Simulation summary

| Formula | Symmetry | Method | Cell volume per atom [Å3/atom] | measured |
|---|---|---|---|---|
| Sn4PbSe5 | #87 | PET-OMAD-S (machine-learned potential) | 27 | - |
| Hf2TiO5 | Cmc21 | HSE06 hybrid DFT | 14 | - |
| Rh2CrGa | #123 | r2SCAN meta-GGA | 14 | - |
| Cu2CdTiTe4 | #121 | r2SCAN meta-GGA | 29 | - |
| KAgSc2O4 | P-3m1 | r2SCAN+rVV10 | 14 | - |
| Sc2Se2Te | #71 | r2SCAN meta-GGA | 27 | - |
| WMoRhRu | #47 | MACE-MPA-0 (machine-learned potential) | 15 | - |
| 1T-tin(IV) selenide | - | DFT-LDA | 25 | volume = 25.73 Å³/atom (diffraction) |